{"formula": "trigonal AgCuF6Zn", "sg": "P-31c, no. 163", "xc": "HSE", "clamped-ion dielectric permittivity ε(∞)": 5.99, "n": 2.45, "birefringence δ": 0.180, "normal-incidence reflectance below the band gap": 0.176, "electronic polarizability α_e [Å³ per formula unit]": 17.3}
{"formula": "tetragonal Hf2PdRuSb2", "sg": "I-42d, no. 122", "xc": "HSE", "clamped-ion dielectric permittivity ε(∞)": 15.1, "n": 3.88, "birefringence δ": 0.023, "normal-incidence reflectance below the band gap": 0.348, "electronic polarizability α_e [Å³ per formula unit]": 24.6}
{"formula": "InVSe3", "sg": "P21/m", "xc": "r2SCAN and PBEsol+U", "clamped-ion dielectric permittivity ε(∞)": 13.6, "vibrational part of the static dielectric constant": 3.64, "n": 3.69, "birefringence δ": 0.540, "normal-incidence reflectance below the band gap": 0.329, "electronic polarizability α_e [Å³ per formula unit]": 23.3}
{"formula": "tetragonal AgCaF6Sc", "sg": "P4_2nm, no. 102", "xc": "r²SCAN", "clamped-ion dielectric permittivity ε(∞)": 2.31, "vibrational part of the static dielectric constant": 4.91, "n": 1.52, "birefringence δ": 0.029, "normal-incidence reflectance below the band gap": 0.042, "electronic polarizability α_e [Å³ per formula unit]": 10.0}
{"formula": "monoclinic AuMgO6Se2", "sg": "C2/m, no. 12", "xc": "r2SCAN and HSE06", "clamped-ion dielectric permittivity ε(∞)": 3.72, "vibrational part of the static dielectric constant": 3.21, "n": 1.93, "birefringence δ": 0.437, "normal-incidence reflectance below the band gap": 0.101, "electronic polarizability α_e [Å³ per formula unit]": 16.9}
{"formula": "Gd6MoO12", "sg": "R-3", "xc": "r2SCAN and HSE06", "clamped-ion dielectric permittivity ε(∞)": 4.32, "vibrational part of the static dielectric constant": 24.6, "n": 2.08, "birefringence δ": 0.057, "normal-incidence reflectance below the band gap": 0.123, "electronic polarizability α_e [Å³ per formula unit]": 33.5}
{"formula": "monoclinic F6Ge2Sn", "sg": "C2/c, no. 15", "xc": "r2SCAN and r2SCAN+rVV10", "clamped-ion dielectric permittivity ε(∞)": 3.09, "vibrational part of the static dielectric constant": 13.9, "n": 1.76, "birefringence δ": 0.037, "normal-incidence reflectance below the band gap": 0.075, "electronic polarizability α_e [Å³ per formula unit]": 14.0}
{"formula": "trigonal BaF6Mn2", "sg": "P-31m, no. 162", "xc": "r2SCAN+U and HSE06", "clamped-ion dielectric permittivity ε(∞)": 2.12, "vibrational part of the static dielectric constant": 6.57, "n": 1.46, "birefringence δ": 0.014, "normal-incidence reflectance below the band gap": 0.035, "electronic polarizability α_e [Å³ per formula unit]": 9.77}
{"formula": "inverse spinel Al2NiO4", "sg": "Imma, no. 74", "lab value": "Al2NiO4 (Fd-3m): refractive index = 1.875 (at 589 nm)", "xc": "r2SCAN+U and HSE06", "clamped-ion dielectric permittivity ε(∞)": 3.36, "vibrational part of the static dielectric constant": 5.12, "n": 1.83, "birefringence δ": 0.008, "normal-incidence reflectance below the band gap": 0.086, "electronic polarizability α_e [Å³ per formula unit]": 6.84}
{"formula": "orthorhombic Se3Zr", "sg": "Cmcm, no. 63", "xc": "r2SCAN and r2SCAN+rVV10", "clamped-ion dielectric permittivity ε(∞)": 9.11, "vibrational part of the static dielectric constant": 3.14, "n": 3.02, "birefringence δ": 0.820, "normal-incidence reflectance below the band gap": 0.252, "electronic polarizability α_e [Å³ per formula unit]": 17.0}
{"formula": "MgTa2O6", "sg": "P321", "lab value": "MgTa2O6 (P42/mnm): refractive index = 2.07 (in the basal plane, direct focusing in a polarizing microscope)", "xc": "HSE", "clamped-ion dielectric permittivity ε(∞)": 4.48, "n": 2.12, "birefringence δ": 0.105, "normal-incidence reflectance below the band gap": 0.128, "electronic polarizability α_e [Å³ per formula unit]": 12.7}
{"formula": "monoclinic Ge2O7Y2", "sg": "C2/m, no. 12", "lab value": "Ge2O7Y2 (P41212): refractive index = 1.84", "xc": "HSE", "clamped-ion dielectric permittivity ε(∞)": 3.13, "n": 1.77, "birefringence δ": 0.042, "normal-incidence reflectance below the band gap": 0.077, "electronic polarizability α_e [Å³ per formula unit]": 15.4}
{"formula": "orthorhombic O2Zr", "sg": "Pca2_1, no. 29", "lab value": "O2Zr (phase not stated): electronic permittivity = 4.8 (from refractive index squared)", "xc": "PBE0", "clamped-ion dielectric permittivity ε(∞)": 4.66, "lowest zone-center optical phonon frequency [1/cm]": 124, "highest zone-centre phonon wavenumber with the longitudinal-optical (LO) correction [1/cm]": 805}
{"formula": "orthorhombic AlInN2", "sg": "Pna2_1, no. 33", "xc": "HSE", "clamped-ion dielectric permittivity ε(∞)": 5.22, "n": 2.29, "birefringence δ": 0.061, "normal-incidence reflectance below the band gap": 0.153, "electronic polarizability α_e [Å³ per formula unit]": 7.10}
{"formula": "monoclinic Ca2HfO6W", "sg": "P2_1/c, no. 14", "xc": "HSE", "clamped-ion dielectric permittivity ε(∞)": 4.74, "n": 2.18, "birefringence δ": 0.051, "normal-incidence reflectance below the band gap": 0.137, "electronic polarizability α_e [Å³ per formula unit]": 16.4}
{"formula": "monoclinic Cl11CsHg5", "sg": "C2/m, no. 12", "xc": "r2SCAN and r2SCAN+rVV10", "clamped-ion dielectric permittivity ε(∞)": 3.45, "vibrational part of the static dielectric constant": 8.48, "n": 1.86, "birefringence δ": 0.173, "normal-incidence reflectance below the band gap": 0.090, "electronic polarizability α_e [Å³ per formula unit]": 50.6}